Computed values

Calculations on C migration by the vacancy mechanism in Al2O3 (corundum, on O's site, paired with a vacancy of O, charge 0) with DFT-HSE06 (remark: this method missed its lab check) yield a three-dimensional diffusion barrier of 2.88 eV.

Calculations on the (101) surface of Sr3Ir2C in C2/c (ending in Sr over Ir) with DFT-r2SCAN yield an outward displacement of the outermost Sr atoms relative to the slab centre of 0.29 Å.

Experimentally, unstrained Al4C3 (R-3m) has a band gap of 3.0 eV (approximate value). Calculations on rhombohedral tetraaluminium tricarbide in R-3m (-3% (10-10) biaxial strain, out-of-plane dimension fixed) with optB86b-vdW yield a computed band gap E_g of 1.11 eV.

In the lab, Cu4O3 (I41/amd) shows a volume of 12.09 Å³/atom (diffraction). Calculations on Cu4O3 in I41/amd with revPBE yield an average volume per atom of 12.7 Å³/atom.

Calculations on trigonal In2Te in P-3m1 with DFT-PBEsol (remark: without LO-TO splitting) yield a highest phonon wavenumber at q = 0 (without LO–TO splitting) of 114 1/cm.

With DFT-HSE06, we obtain for a (0 1 0) slab of orthorhombic Ca2NiCuSn4 in Amm2 (6.5 Å thick film) an E_vac − E_F of 3.77 eV.

With DFT-HSE06, we obtain for a (1 0 0) slab of monoclinic LaCuMgS3 in P2_1/m (S termination above Mg, from the bulk band edges) a surface IP of 6.09 eV.

Calculations on rhombohedral BaZnF6 in R-3m with DFT-r2SCAN yield a formation energy relative to the convex hull of 75 meV atom⁻¹, a crystal binding energy relative to isolated atoms of 3.61 eV atom⁻¹ and a calculated density of 4.68 g/cm^3.

Calculations on rhombohedral Sc4RhIr2 in R-3m with DFT-r2SCAN yield a minimum scandium–iridium bond distance d_min of 2.74 Å and a minimum scandium–rhodium bond distance d_min of 2.79 Å.

With DFT-r2SCAN, we obtain for ZnAl3 in Pm-3m an absorption cross section per unit volume of a small sphere in water from 400 to 700 nm of 3.6 μm²/μm³ and an absorption cross section per unit volume of a small sphere in water from 700 to 1350 nm of 1.1 μm²/μm³.

With DFT-r2SCAN, we obtain for CaIrAl in Pbcm an elastic stiffness C44 of 67.0 GPa, an elastic stiffness C55 of 35.0 GPa and an elastic stiffness C66 of 27.8 GPa.

With DFT-r2SCAN, we obtain for NaTiHg in P21/c an average volume per atom of 22.4 Å³/atom.